Computed values

Crystal, Space group, System, Theory, Remark, Result, experimental value
NiAl₂O₃(O₂), C2/c, -, r2SCAN+U, -, density 4.55 g/cm³; energy above competing phases 46 meV/atom, -
Cu2Sb-type MnAlGe, -, [001] axis strained uniaxially by +2%, HSE06, doubtful, lowest optical phonon at the zone centre (negative if imaginary) 110.4 cm⁻¹, -
HfO(NO₃)₂, P1̄, -, r2SCAN+rVV10, -, formation energy -1.30 eV per atom, -
UMn₄P₂, P4₂/mnm, -, r²SCAN, -, plasma frequency 2.10 eV; rms Fermi velocity 1.89 ×10⁵ m/s; resistivity times mean free path 23.7 ×10⁻¹⁶ Ω m²; lowest plasma frequency 1.98 eV; highest plasma frequency 2.15 eV; resistivity times mean free path along best axis 22.0 ×10⁻¹⁶ Ω m², -
monoclinic HfO₂, -, complex of a titanium dopant on a hafnium site and an yttrium dopant on a hafnium site (TiHf–YHf), HSE06, -, transition level above valence band (0/-1) 0.66 eV; transition level below conduction band (0/-1) 5.02 eV; transition level above valence band (-1/-2) 4.06 eV; transition level below conduction band (-1/-2) 1.63 eV; transition level above valence band (-2/-3) 5.54 eV; transition level below conduction band (-2/-3) 0.15 eV, -
SrLaIn, P6₃/mmc, -, r²SCAN, -, bulk modulus 35 GPa, -
Hf₂TiRh, P4/mmm, -, r²SCAN, -, magnetic moment 0.00 μB per atom, -
SrCaPd₂, Amm2, -, r²SCAN, -, bulk modulus 47 GPa, -
Y6Ge3SeS2, C2/m, -, r²SCAN, -, states at the Fermi level per eV per atom of its element (Y 4d) 0.18; states at the Fermi level per eV per atom of its element (Ge 4s) 0.001; states at the Fermi level per eV per atom of its element (Ge 4p) 0.22; states at the Fermi level per eV per atom of its element (Se 4p) 0.044; states at the Fermi level per eV per atom of its element (S 3p) 0.039, -
GdS2Br2, P-1, -, r2SCAN+rVV10, -, electron effective mass 8.50 electron masses, -
double perovskite NaCa₂IO₆, -, -, r²SCAN, -, energy above hull 0.0 meV/atom; cohesive energy 4.34 eV/atom; density 4.27 g/cm³; formation energy with spin-orbit coupling -1.974 eV/atom, -
PtTe, -, "(101)-oriented film, about 14 Å thick, with sulfur in place of the outermost tellurium", HISS, -, calculated band gap 1.22 eV, -
YCd₃, Cmcm, -, r²SCAN, -, elastic constant (C11) 70.2 GPa; elastic constant (C12) 57.2 GPa; elastic constant (C13) 52.2 GPa; elastic constant (C22) 97.8 GPa; elastic constant (C23) 31.7 GPa; elastic constant (C33) 123 GPa, -
Al₂TiO₅, C2/c, -, r²SCAN, -, formation energy -3.26 eV per atom, Al2TiO5 (Cmcm): formation enthalpy -2607 kJ/mol (298 K)
hexagonal Mg₃BN₃, -, -, PBEsol, doubtful, static dielectric constant 9.2, -
sinoite (Si₂N₂O), -, oxygen divacancy (VO–VO), HSE06, -, binding energy (positive if they attract) (v_O(0) + v_O(+2) → v_O–v_O(+2)) 0.05 eV; binding energy (positive if they attract) (v_O(0) + v_O(0) → v_O–v_O(0)) 0.13 eV; binding energy (positive if they attract) (v_O(-1) + v_O(0) → v_O–v_O(-1)) 0.67 eV; binding energy (positive if they attract) (v_O(-1) + v_O(-1) → v_O–v_O(-2)) 0.49 eV, -
Cs₂YbCl₄, I4/mmm, -, r2SCAN+rVV10, -, energy above hull 6 meV/atom; cohesive energy 3.82 eV/atom; density 3.97 g/cm³; formation energy with spin-orbit coupling -2.515 eV/atom, -
GaBr₂, Pnna, -, r2SCAN+rVV10, -, energy above hull 21 meV/atom; cohesive energy 2.82 eV/atom; density 4.15 g/cm³, GaBr2 (phase not stated): density 3.471 g/cm³
Tl₂Hg₃S₄, C2/c, -, r2SCAN+rVV10, -, calculated band gap 1.77 eV, optical gap 2.05 eV (at an unstated temperature)
Ca₂Pt₄SnSb₃, P4̄m2, -, r²SCAN, -, interband ε2 (0.5 eV) 48; interband ε2 (0.75 eV) 33; interband ε2 (1 eV) 23; interband ε2 (1.25 eV) 17; interband ε2 (1.5 eV) 17; interband ε2 (2 eV) 11, -
BaCu₂GeSe₄, I222, (001)-plane biaxial strain: +0.75%, r²SCAN, without LO-TO splitting, highest zone-center phonon 274 cm⁻¹, -
Hg₃Ta₂(SO₄)F₁₀, Fdd2, -, r2SCAN+rVV10, -, field gradient Vzz (Ta) 16.8 ×10²¹ V/m²; field gradient's asymmetry (Ta) 0.17; quadrupole coupling size (Ta) 1289 MHz; highest NQR line (Ta) 275 MHz; field gradient Vzz (S) -2.82 ×10²¹ V/m², -
BaSnS3, Pnma, -, r2SCAN+rVV10, -, hole mass (along a) 0.67 m_e; hole mass (along b) 0.99 m_e; hole mass (along c) 12 m_e, -
CoNb₂S₆, P1̄, absolute temperature 600 K, r2SCAN+rVV10, -, median speed (heat carriers along the best direction) 2.6 km/s; median lifetime (heat carriers along the best direction) 3.7 ps, -
Ga₂SiTe(001) slab, I4̄2d, "top layer a half layer of Ga, then SiTe, from the bulk band edges", r2SCAN+rVV10, -, surface ionization energy 4.74 eV, -
KCr₃O₈, C2/m, -, r2SCAN+U, -, gap slope with pressure 11.3 meV/GPa; calculated gap slope with log volume -0.31 eV; calculated least direct gap slope with log volume 0.62 eV; log moment slope with log volume -0.04; hydrostatic bulk modulus 27.4 GPa, -
AcNiTcO₆, P312, -, r2SCAN+U, -, Curie temperature 2.2 K; mean field temperature 3.3 K; Curie Weiss temperature 3.3 K; magnon bandwidth 1.5 meV; spin wave stiffness 2.6 meV Å²; exchange stiffness 0.02 pJ/m, -
YTe₃, Cmcm, -, PBEsol + SOC, -, resistivity at 300 K (a) 12 μΩ cm; resistivity at 300 K (b) 2000 μΩ cm; resistivity at 300 K (c) 12 μΩ cm, -
CrP₄O₁₂, P1̄, -, HSE06, -, calculated least direct gap 1.48 eV, -
Fe₄O₃F₅, Cmcm, -, r2SCAN+U and HSE06, -, strongest infrared line 558 cm-1; strongest infrared line's intensity 2069 km/mol; total infrared intensity 8265 km/mol; highest polar longitudinal frequency 766 cm-1, -
BeAl₂S₄, I4̄2m, absolute temperature 600 K, r²SCAN, -, frequency below which heat is carried in 100 nm grains (50%) 100 cm-1; frequency below which heat is carried in 100 nm grains (90%) 199 cm-1, -
ZrRh, Cmcm, -, r²SCAN, -, interband ε2 (3 eV) 17; interband ε2 (5 eV) 12, -